First-principles data

GeAs (C2/m) by HSE06 -> calculated minimum direct band gap 1.94 eV, calculated E_gap with SO coupling 1.79 eV; vs measured: band gap 0.8 eV (monoclinic layered, single crystal, 77 K, scanning tunnelling spectroscopy)
cotunnite-type MgH₂ by HSE06 -> calculated minimum direct band gap 4.35 eV, calculated E_gap with SO coupling 2.78 eV
LaInTeO₆ (No. 163) by GW (G0W0@r²SCAN) -> calculated minimum direct band gap 5.45 eV, VBM quasiparticle weight Z 0.77, Z(CBM) 0.83, calculated E_gap with SO coupling 5.40 eV, calculated minimum vertical band gap in the presence of SOC 5.44 eV
AgP₄N₇ (No. 31) by r2SCAN -> calculated minimum direct band gap 3.57 eV